Computed values

1. C2H6N4O (P21/c): r2SCAN+rVV10 K0 19 GPa
2. hexagonal perovskite Ba5Nb4O15: r²SCAN V/N 14.5 Å3/atom; vs experiment: volume 14.28 Å³/atom (298 K, diffraction)
3. barium silver scandium sulfide BaAgScS3 (Pnma, no. 62), Zr(Sc): r2SCAN with HSE06 band edges (remark: further charges may be stable) zero-phonon line for hole capture in charge state 0 1.46 eV, Franck–Condon relaxation energy on hole trapping by the 0 charge state 0.29 eV, average phonon energy for hole capture in charge state 0 31 meV, S (Huang–Rhys, lower bound) for h⁺ capture at q = 0 9.4, classical activation energy for non-radiative capture of a hole by the defect with charge 0 1.19 eV, luminescence peak if a centre of charge 0 captures a hole radiatively 1.17 eV
4. SrPdIn4 (Cmcm): r²SCAN elastic tensor component C11 97.8 GPa, elastic tensor component C12 29.0 GPa, elastic tensor component C13 50.0 GPa, elastic tensor component C22 103 GPa, elastic tensor component C23 35.6 GPa, elastic tensor component C33 77.2 GPa
5. vanadium molybdenum gallium carbide VMoGaC (P-3m1, no. 164): r²SCAN free-carrier plasma energy without interband screening 4.16 eV, minimum unscreened plasma energy over polarizations 1.99 eV, position of the lowest plasmon resonance 20.91 eV, solar absorptance αs (opaque) 46 %, luminous transmittance T_lum for a 10 nm thin film 24 %, hyperbolic bandwidth 0.00 eV
6. Ag3Cu2Al2 intermetallic (R3m, no. 160): rev-vdW-DF2 DOS within ~0.4 eV of EF 0.292 states/eV per atom
7. SnV(BO3)2 (R-3): r²SCAN total magnetic moment per atom 0.00 Bohr magnetons per atom
8. YInSc2Ga2N6 (Cm, no. 8): r²SCAN density 5.742 g/cc, average nearest-neighbor distance 2.013 Å, length of lattice vector a 11.44 Å, length of lattice vector b 3.310 Å, unit cell dimension c 8.535 Å, conventional unit cell angle β 112.3 degrees
9. Cu2HgGeSeS3 (Cm, no. 8), Al(Ge): HSE06 trap level Et − Ev (-1/0) 0.04 eV, trap depth Ec − Et (-1/0) 0.90 eV
10. diamond cubic Si (Fd-3m), C on Si's site next to interstitial Cu: HSE06 pair binding energy (energy cost of separating the pair) for (C(Si)–Cu(i))^+1 formed from C(Si)^0 + Cu(i)^+1 -0.07 eV
11. Sr(RuxAs1−x)2O6 (x = 0.75) (P-31m, no. 162), random-alloy phase: r²SCAN mean nearest-neighbour Ru–O distance 1.94 Å, mean nearest-neighbour As–O distance 1.85 Å
12. Sc3Ru2Cu intermetallic (Cmmm, no. 65): r²SCAN wavelength of the reflectance dip 440 nm, minimum reflectance of the dip 41 %